{"compound": "Y2CF2", "space_group": "P-3m1", "method": "GGA-PBEsol", "mean atomic volume [Å³ per atom]": 14.4}
{"compound": "LiSbAs2", "space_group": "I-42d", "method": "r²SCAN", "mean atomic volume [Å³ per atom]": 26.4}
{"compound": "YbGeTe3", "space_group": "P-31m", "method": "r²SCAN+rVV10", "mean atomic volume [Å³ per atom]": 32.5}
{"compound": "Ga2AlBP4", "space_group": "Amm2", "method": "GFN1-xTB (tight binding)", "mean atomic volume [Å³ per atom]": 19.6}
{"compound": "MnGa2Se2S2", "space_group": "P1", "method": "r²SCAN", "mean atomic volume [Å³ per atom]": 23.5}
{"compound": "Cu3Sb (tricopper antimonide)", "space_group": "P6_3/mmc", "method": "GGA-PBEsol", "mean atomic volume [Å³ per atom]": 14.3}
{"compound": "InBi", "space_group": "C2/m", "method": "GGA-PBEsol", "mean atomic volume [Å³ per atom]": 29.0, "measured": "InBi (P4/nmm): volume 29.88 Å³/atom (diffraction)"}
{"compound": "Ir3Te4", "space_group": "R-3m", "method": "r²SCAN+rVV10", "mean atomic volume [Å³ per atom]": 23.3}
{"compound": "Cd6S5Se", "space_group": "R3m", "method": "Stillinger-Weber (force field)", "mean atomic volume [Å³ per atom]": 25.3}
{"compound": "Ba2N (dibarium nitride)", "space_group": "R3m", "method": "r²SCAN+rVV10", "mean atomic volume [Å³ per atom]": 33.4, "measured": "Ba2N (R-3m): volume 35.03 Å³/atom (293 K, diffraction)"}
{"compound": "AgCuAuSn", "space_group": "Pmmm", "method": "r²SCAN+rVV10", "mean atomic volume [Å³ per atom]": 17.1}
{"compound": "Cs2PdC2", "space_group": "P-3m1", "method": "r²SCAN", "mean atomic volume [Å³ per atom]": 29.5, "measured": "volume 29.02 Å³/atom (diffraction)"}
{"compound": "Nb18Ga11Sb", "space_group": "C2", "method": "r²SCAN", "mean atomic volume [Å³ per atom]": 17.0}
{"compound": "BaMg2PAs", "space_group": "P3m1", "method": "PET-MAD-S 1.6 (machine-learned potential)", "mean atomic volume [Å³ per atom]": 26.1}
{"compound": "BeSnPAs", "space_group": "Cc", "method": "GGA-PBEsol", "mean atomic volume [Å³ per atom]": 20.7}
{"compound": "Co2FeGa", "space_group": "Fm-3m", "method": "r²SCAN", "mean atomic volume [Å³ per atom]": 11.4, "measured": "volume 11.80 Å³/atom (diffraction)"}